First-principles data

Q: What does r2SCAN+rVV10 give for copper antimony ditelluride in #186?
A: The D_calc is 6.53 g/cc, the E_compound − E_competing phases is 40 meV/atom and the cohesive energy per atom is 3.05 eV atom⁻¹.

Task: estimate the r2SCAN+rVV10 result for a 2D sheet of 1T-SnSSe (3 ML).
Answer: cleaving energy 0.29 J m⁻²

Task: estimate the TPSS result for Zn4S2SeTe in Pmm2 (-2% biaxial strain in the (010) plane).
Answer: E_strain 10.66 meV/atom and average in-plane stress (σxx + σyy)/2 (tensile > 0) -2.339 GPa

Q: What does PET-OMat-S (machine-learned potential) give for zinc blende boron phosphide (-1.2% biaxial strain parallel to (001))?
A: The V/N is 11.5 Å³/atom.
As measured, unstrained BP (F-43m) has a volume of 11.68 Å³/atom (diffraction).

Q: What does r2SCAN+D4 give for (SCl3)(BF4) in #2?
A: The net magnetization is 0.00 Bohr magnetons per atom.

Task: estimate the PBEsol result for CsLaS2 in #166 (+2% biaxial strain parallel to (0001)).
Answer: theoretical Eg 2.38 eV

Task: estimate the r2SCAN result for K3HS in R-3c.
Answer: net magnetization 0.00 Bohr magnetons per atom

Q: What does Vashishta (force field) give for 2H-silicon carbide in #186 (at 3 gigapascals)?
A: The min. optical phonon freq. at Γ (imag. as negative) is 262.6 1/cm.

Task: estimate the PBEsol result for LiPt2 in #227.
Answer: electron-phonon resistivity at 300 K 15.8 micro-ohm cm

Q: What does r2SCAN+U give for AgFeF3 in #63?
A: The net magnetization is 0.00 Bohr magnetons per atom.

Q: What does r2SCAN give for Ca4CoO5 in #11?
A: The D_calc is 3.79 g/cc, the E_compound − E_competing phases is 54 meV/atom and the cohesive energy per atom is 5.49 eV atom⁻¹.

Task: estimate the r2SCAN result for LiNb2O5 in #63.
Answer: optical transmission window width above the lowest-energy plasmon 2.83 eV, spectral bandwidth of optical hyperbolicity 0.77 eV, chroma C* 44, CIE L* 43, CIELAB a* 40 and yellowness (b*) 18

Task: estimate the r2SCAN+U result for MnGeO3 in Pnna.
Answer: magnetic polarization J 0.00 T and energy of the lowest non-ferromagnetic order relative to the ferromagnetic state -37.5 meV per magnetic atom

Task: estimate the VASP (PBEsol with hybrid band edges) result for GaAs doped to 10^18.5 cm⁻³ with zinc, grown at 750 °C in 10^−1 bar of hydrogen with the anion chemical potential a fraction 0.5 of the way from the anion-poor to the anion-rich limit, and subsequently annealed at 450 °C.
Answer: log10 of the p-type carrier density in 1/cm³ 18.50, log₁₀(compensating charge density/cm⁻³) 14.41 and supersaturation Δμ -0.539 eV

Q: What does r2SCAN give for LiNiI3 in #161?
A: The D_calc is 5.23 g/cc and the cohesive energy per atom is 2.67 eV atom⁻¹.

Task: estimate the PBEsol result for BaAgSb in #194.
Answer: V/N 30.3 Å³/atom
In experiments on BaAgSb (P63/mmc), the volume is 30.99 Å³/atom (diffraction).

Q: What does LDA (VWN) give for a sheet of PbSnO2 (+4% biaxial strain in its plane)?
A: The theoretical lowest direct band-gap energy E_dir is 2.022 eV.

Task: estimate the PBE result for AgF4 in #14.
Answer: net magnetization 0.04 Bohr magnetons per atom

Q: What does PBE give for NaSnN in #186?
A: The V/N is 18.0 Å³/atom.
As measured, it has a volume of 17.44 Å³/atom (220 K, diffraction).

Q: What does r2SCAN+rVV10 give for lithium tetrafluoroborate in #63?
A: The heat of formation is -3.21 eV atom⁻¹.
When LiBF4 (P3121) is measured, the formation enthalpy is -1839 kJ/mol, or -3.176 eV/atom (298 K, reaction calorimetry).

Q: What does r2SCAN+rVV10 give for InTa2S4 in #25?
A: The theoretical Eg is 0.00 eV.

Task: estimate the PBEsol result for K3LiBr4 in #221.
Answer: average ε∞ 2.767, isotropically averaged refractive index n(λ → ∞) 1.663 and double refraction (ne − no) 0.000

Task: estimate the r2SCAN+rVV10 result for RbLaSe2 in #166 (temperature: 300).
Answer: max. principal κL (300 K, BTE, r2SCAN) 3.71 W/(m·K), isotropic average of the lattice thermal conductivity tensor at 300 K without isotopic disorder (phonon Boltzmann equation, r2SCAN meta-GGA) 3.16 W/(m·K), 4-phonon to total scattering rate ratio for heat-carrying modes (phonon BTE, r2SCAN, 300 K) 11 % and phonon mean-free-path at a normalised accumulated thermal conductivity of 0.5 at 300 K (Peierls–Boltzmann equation, r²SCAN) 17.3 nm

Task: estimate the r2SCAN+rVV10 result for CsCo2Te2 in I4/mmm.
Answer: theoretical Eg 0.00 eV

Task: estimate the r2SCAN result for potassium metagallate in #166.
Answer: D_calc 4.85 g/cc, E_compound − E_competing phases 148 meV/atom and cohesive energy per atom 4.24 eV atom⁻¹
In the lab, KGaO2 (Pbca) shows a density of 3.78 g/cm³.

Task: estimate the r2SCAN result for GdRuSi in #129.
Answer: heat of formation -0.85 eV atom⁻¹

Q: What does PET-OMAD-S+D3(BJ) (machine-learned potential) give for a 2D sheet of cadmium chloride (parallel-stacked bilayer with Cl directly above non-interfacial Cl)?
A: The bilayer E_bind per unit area is 0.262 J m⁻².

Q: What does r2SCAN+rVV10 give for NbOI2 in C2?
A: The D_calc is 5.55 g/cc, the E_compound − E_competing phases is -34 meV/atom and the cohesive energy per atom is 4.60 eV atom⁻¹.

Q: What does MEAM (force field) give for L12 PdCu3 (under biaxial strain of +1.6% in the (001) plane, other dimensions fixed)?
A: The min. optical phonon freq. at Γ (imag. as negative) is 112.8 1/cm.

Task: estimate the PBEsol result for MgCuIn in #194 (wavelength: 250, thickness: 10).
Answer: yellowness (b*) 1, chroma C* 1, solar absorptance αs (flat surface) 22 %, visible light transmittance of a film 10 nm thick 14 %, spectral bandwidth of optical hyperbolicity 0.00 eV and polarised reflectance contrast ΔR at 250 nm 2 points

Q: What does r2SCAN give for lithium sodium tetraborate in #43?
A: The net magnetization is 0.00 Bohr magnetons per atom.

Task: estimate the r2SCAN result for Ag3Sn in #221.
Answer: V/N 18.9 Å³/atom
Measurements on Ag3Sn (Pmmn) find a volume of 18.49 Å³/atom (diffraction).